Computed values

When rhombohedral CrF3 [No. 167] is calculated with revPBE, the lattice constant a is 5.236 Å and the c-axis lattice parameter is 13.400 Å. In experiments on it, a = 4.989, c = 13.219 Å (VF3 type).

When S_Se (next to 3 Cr and 1 Mn) in tetragonal AgCr4MnSe8 [No. 119] (1 in every 16 substituted) is calculated with r2SCAN, the lattice constant a is 7.518 Å, the c-axis lattice parameter is 10.62 Å, the average distance from the dopant site to its 4 nearest neighbors is 2.459 Å and the lattice volume change on a per-atom basis is -0.923 %.

When CFN [I4mm] is calculated with HSE06+D3 (remark: doubtful: two programs disagree under rVV10), the lattice constant a is 4.341 Å.

We ran PBEsol on UIr3B2 [P6/mmm] and found that its lattice constant a is 5.390 Å, its c-axis lattice parameter is 3.143 Å, its density is 17.57 g/cc, its mean nearest-neighbour (NN) spacing is 2.361 Å, its shortest U–X distance (X in the first shell) is 3.112 Å and its maximum first-shell bond length around uranium is 3.143 Å. Measurements on it find a = 5.369, c = 3.181 Å (diffraction).

We ran PBEsol on tetragonal La2Ag3AlSn4 [No. 115] and found that its lattice constant a is 4.546 Å, its c-axis lattice parameter is 11.53 Å, its density is 7.688 g/cc and its mean nearest-neighbour (NN) spacing is 2.842 Å.

We ran r2SCAN on Ru substituting for Rh in RhCo4 [P-6m2] (25% Ru) and found that its lattice constant a is 2.557 Å, its c-axis lattice parameter is 20.30 Å, its average distance from the dopant site to its 12 nearest neighbors is 2.569 Å and its lattice volume change on a per-atom basis is -0.145 %.

We ran r2SCAN on orthorhombic SrPb2Te2Se [No. 71] and found that its lattice constant a is 4.583 Å, its lattice parameter b is 6.462 Å, its c-axis lattice parameter is 13.75 Å, its density is 6.819 g/cc and its mean nearest-neighbour (NN) spacing is 3.189 Å.

We ran r2SCAN on Si2CSn [Fmm2] (+1.5% biaxial strain in the (010) plane) and found that its lattice constant a is 3.733 Å, its lattice parameter b is 8.883 Å, its c-axis lattice parameter is 9.205 Å, its density is 4.067 g/cc, its mean nearest-neighbour (NN) spacing is 2.005 Å and its shortest Sn–X distance (X in the first shell) is 2.251 Å.

When tetragonal Sr2Au4AgSn3 [No. 115] is calculated with PBEsol, the lattice constant a is 4.677 Å, the c-axis lattice parameter is 10.96 Å, the density is 9.881 g/cc and the mean nearest-neighbour (NN) spacing is 2.861 Å.

We ran r²SCAN+D3(BJ) on trigonal Pt3S2Se2Te2 [No. 156] and found that its lattice constant a is 3.783 Å and its c-axis lattice parameter is 15.39 Å.

We ran r2SCAN on Mg5ZnO6 [P-3m1] (at 5 GPa) and found that its lattice constant a is 2.950 Å, its c-axis lattice parameter is 14.44 Å, its density is 4.315 g/cc, its mean nearest-neighbour (NN) spacing is 2.080 Å, its shortest O–X distance (X in the first shell) is 2.067 Å and its maximum first-shell bond length around oxygen is 2.117 Å.

We ran PBEsol on rhombohedral CoAg [No. 166] (at a pressure of 4 GPa) and found that its lattice constant a is 2.652 Å, its c-axis lattice parameter is 13.18 Å, its density is 10.35 g/cc, its mean nearest-neighbour (NN) spacing is 2.652 Å, its shortest Co–X distance (X in the first shell) is 2.652 Å and its maximum first-shell bond length around cobalt is 2.678 Å.

We ran r2SCAN on A15 Mo3Al [No. 223] and found that its lattice constant a is 4.954 Å. In the lab, Mo3Al (Pm-3n) shows a = 4.95 Å (A15).

When Ti_Mn in tetragonal BaSrMn2O5 [No. 123] (1 in every 8 substituted) is calculated with r2SCAN (remark: not the ground state), the lattice constant a is 3.915 Å, the c-axis lattice parameter is 7.853 Å, the average distance from the dopant site to its 5 nearest neighbors is 1.924 Å and the lattice volume change on a per-atom basis is 0.943 %.

When orthorhombic InGa2Al2P5 [No. 20] is calculated with r2SCAN, the lattice constant a is 5.547 Å, the lattice parameter b is 27.76 Å, the c-axis lattice parameter is 5.546 Å, the density is 3.602 g/cc and the mean nearest-neighbour (NN) spacing is 2.385 Å.

When Cd substituting for In (site 2 of 2) in In3Ga5Sb8 [P-4m2] (1 in 6) is calculated with r2SCAN, the lattice constant a is 8.857 Å, the c-axis lattice parameter is 6.317 Å, the average distance from the dopant site to its 4 nearest neighbors is 2.768 Å and the lattice volume change on a per-atom basis is -0.406 %.